Computed values

PET-OMAD-S (machine-learned potential) gives chalcopyrite TlCuSe₂ a lowest zone-centre optic mode frequency (negative when imaginary) of 44.70 1/cm, an average linear CTE at 300 K of 8.745 10⁻⁶/K, an average Grüneisen parameter at 300 K of 0.906, a CP(T = 300 K) of 97.00 J/(mol K) and a standard entropy at 298.15 K of 172.64 J/(mol K). When TlCuSe2 (I-42d) is measured, the standard entropy is 176.1 J/(mol K) (298 K, EMF).
PET-MAD, harmonic (on a structure that the potential relaxed and DFT didn't) predicts that TiIrH3 (Cmcm) (element: H) has an ω_upper/ω_lower of the lowest phonon gap (MLIP, 1 if none) of 1.69, a vibrational zero-point energy calculated with a machine learning force field of 130.1 meV atom⁻¹, a vibrational entropy at 298 K by a learned potential of 74.5 J/(mol K), a lattice specific heat Cv at 298 K (harmonic phonons, ML potential) of 67.5 J/(mol K), an average vibrational frequency of H from a machine-learning potential of 1056 1/cm and a one-dimensional root-mean-square displacement of hydrogen at 298 K (MLIP) of 0.150 Å.
a learned potential, harmonic, at constant volume, on a structure that the potential relaxed and DFT didn't gives CaSiB5 (P4mm) a lattice specific heat Cv at 298 K (harmonic phonons, ML potential) of 107.1 J/(mol K).
PBEsol predicts that sphalerite ZnTe has an average linear CTE at 300 K of 8.182 10⁻⁶/K, an average Grüneisen parameter at 300 K of 0.872, a CP(T = 300 K) of 48.38 J/(mol K) and a standard entropy at 298.15 K of 81.80 J/(mol K). Experimentally, it has a linear thermal expansion coefficient of 8.29 10⁻⁶/K (cubic, 300 K), a Grüneisen parameter of 0.07 (zincblende, low-temperature limit, from thermal expansion), a heat capacity of 51 J/(mol K) (cubic, 300 K) and a standard entropy of 77.8 J/(mol K) (zincblende, 298 K).
PET-OMAD-S (machine-learned potential) predicts that cubic InP (F-43m, no. 216) has an average linear CTE at 300 K of 3.995 10⁻⁶/K, an average Grüneisen parameter at 300 K of 0.518, a CP(T = 300 K) of 45.26 J/(mol K) and a standard entropy at 298.15 K of 64.14 J/(mol K). When it is measured, the linear thermal expansion coefficient is 4.5 10⁻⁶/K (300 K), the Grüneisen parameter is 0.6 (high-temperature value, thermal expansion), the heat capacity is 45.4 J/(mol K) (sphalerite, 298.2 K) and the standard entropy is 59.8 J/(mol K) (298 K).
PET-OMAD-S (machine-learned potential) gives ordered ZnSe₀.₇₅S₀.₂₅ (P-43m, no. 215) an average linear CTE at 300 K of 7.443 10⁻⁶/K, an average Grüneisen parameter at 300 K of 0.806, a CP(T = 300 K) of 47.06 J/(mol K) and a standard entropy at 298.15 K of 69.30 J/(mol K).
PBEsol, harmonic, at constant volume gives CsCl-type ZnY a constant-volume heat capacity at 298 K (PBEsol, harmonic approximation) of 48.6 J/(mol K).
PET-OMAD-S (machine-learned potential) predicts that TaMoC2 (P-3m1) has a lowest zone-centre optic mode frequency (negative when imaginary) of 145.9 1/cm, an average linear CTE at 300 K of 5.792 10⁻⁶/K, an in-plane (⊥ c) coefficient of linear thermal expansion at 300 K of 8.192 10⁻⁶/K, a linear thermal expansivity along c at 300 K of 0.993 10⁻⁶/K, an average Grüneisen parameter at 300 K of 1.901 and a CP(T = 300 K) of 75.68 J/(mol K).
PBEsol, harmonic, at constant volume gives PmTeCl (P4/nmm, no. 129) a constant-volume heat capacity at 298 K (PBEsol, harmonic approximation) of 72.0 J/(mol K).
a learned potential, quasi-harmonic to first order, at constant pressure, on a structure that the potential relaxed and DFT didn't predicts that GaPd₂ (Pnma, no. 62) has a molar heat capacity Cp at 300 K using a machine-learning force field of 73.2 J/(mol K).
harmonic phonons (r2SCAN+U, with PBEsol+U's Born charges) predicts that inverse trirutile WCr₂O₆ (P4₂/mnm, no. 136) has an upper limit over lower limit of the lowest-frequency gap in the r2SCAN+U phonon spectrum (set to 1 without a gap) of 1.07, a r2SCAN+U ZPE of 77.3 meV atom⁻¹, a vibrational entropy at 298 K (r2SCAN+U) of 136.8 J/(mol K) and a phonon heat capacity at 298 K in the harmonic approximation (r2SCAN+U) of 160.2 J/(mol K).
PBEsol gives tetragonal MgF₂ (P = 6 GPa) a lowest zone-centre optic mode frequency (negative when imaginary) of 48.71 1/cm, an average linear CTE at 300 K of 6.478 10⁻⁶/K, an in-plane (⊥ c) coefficient of linear thermal expansion at 300 K of 4.094 10⁻⁶/K, a linear thermal expansivity along c at 300 K of 11.25 10⁻⁶/K, an average Grüneisen parameter at 300 K of 0.788 and a CP(T = 300 K) of 59.19 J/(mol K). As measured, MgF2 (P42/mnm) at ambient pressure has a linear thermal expansion coefficient of 10.41 10⁻⁶/K (polycrystal, hot-pressed), a linear thermal expansion coefficient of 9.4 10⁻⁶/K (single crystal, in the basal plane, 300 K), a linear thermal expansion coefficient of 14 10⁻⁶/K (single crystal, along c, at 273 or 293 K) and a heat capacity of 61.6 J/(mol K) (298 K). As measured, MgF2 (rutile, P42/mnm) at ambient pressure has a Grüneisen parameter of 1.216 (298 K, using Hill average bulk modulus, pulse ultrasonic).
PET-OMAD-S (machine-learned potential) gives ordered BeTe₀.₅Se₀.₅ (P-4m2, no. 115) an average linear CTE at 300 K of 7.737 10⁻⁶/K, an average Grüneisen parameter at 300 K of 0.896, a CP(T = 300 K) of 40.80 J/(mol K) and a standard entropy at 298.15 K of 49.10 J/(mol K).
PBEsol predicts that gamma-MoC (P-6m2, no. 187) has a standard entropy at 298.15 K of 26.28 J/(mol K). In the lab, MoC (phase not stated) shows a standard entropy of 34.309 J/(mol K) (298 K).
PET-OMAD-S (machine-learned potential) predicts that YLuPt2Sb2 (P-4m2) has an average linear CTE at 300 K of 7.853 10⁻⁶/K, an average Grüneisen parameter at 300 K of 1.407, a CP(T = 300 K) of 146.34 J/(mol K) and a standard entropy at 298.15 K of 239.34 J/(mol K).
PET-OMAD-S (machine-learned potential) predicts that hexagonal NbB₂ has an average linear CTE at 300 K of 8.344 10⁻⁶/K, an average Grüneisen parameter at 300 K of 2.069, a CP(T = 300 K) of 50.73 J/(mol K) and a standard entropy at 298.15 K of 40.71 J/(mol K). Measurements on it find a linear thermal expansion coefficient of 8 10⁻⁶/K (300 to 1300 K), a heat capacity of 11.445 cal/(mol K) (298 K) and a standard entropy of 38.1 J/(mol K) (298.15 K, low-temperature heat capacity).